formula	space group	system	theory	remark	V_0 (RPBE) [A^3/atom]	RPBE formation energy [eV/atom]	observed
hexagonal InTm₂	P6₃/mmc	compare: mixture	RPBE	4f levels left out	28.16	-0.327	volume = 26.58 Å³/atom (diffraction)
tetragonal BaFH	P4/nmm	compare: mixture	RPBE	-	19.09	-2.053	-
Ca2PtAu	Fm-3m	compare: structure	RPBE	-	23.81	-0.825	-